CuAu3 in I4/mmm | BEEF-vdW | volume: 17 Å³/atom; vs measured: CuAu3 (Pm-3m): volume = 15.58 Å³/atom (diffraction)
NaSe2F2 in C2/m | hybrid DFT (HSE06) | volume: 19 Å³/atom